First-principles data

Formula, Space group, Method, Result, lab value
TaMn3, P3m1, DFT (r2SCAN), average Bader volume per Ta atom 16.4 Å³; average Bader volume per Mn atom 13.2 Å³, -
titanium monoxide (TiO), P1, r2SCAN+U, atomic volume 11 Å3/atom, TiO (Fm-3m): volume = 9.11 Å³/atom (diffraction)
Ba3Zn4Ge2, C2/m, DFT (r2SCAN), average DOS within approximately ±0.2 eV of the Fermi level 0.568 states/eV per atom, -
PrCd2, P6/mmm, DFT (r2SCAN), bare conduction-electron plasma energy Ep 4.77 eV; minimum unscreened plasma energy over polarizations 4.06 eV; position of the lowest plasmon resonance 10.45 eV; −ε1/ε2 at 633 nm 0.50; solar-weighted absorptance of an optically thick sample 41 %; visible transmittance T_vis at a film thickness of 10 nm 37 %, -